First-principles data

When Bi4O7 (P-1) is measured, the band gap is 1.89 eV (optical gap quoted from earlier work). We ran DD-r2SCANH with spin-orbit coupling on Bi4O7 (#2) and found that its calculated electronic band gap is 2.48 eV.
When Al2BSb3 (#119) is calculated with DFT (r2SCAN), the calculated electronic band gap is 0.31 eV.
When MnFeScO4 (Imma) is calculated with hybrid DFT (HSE06), the calculated electronic band gap is 2.33 eV.
We ran hybrid DFT (HSE06) on Ba3Sc2O6 (#139) and found that its calculated electronic band gap is 3.42 eV.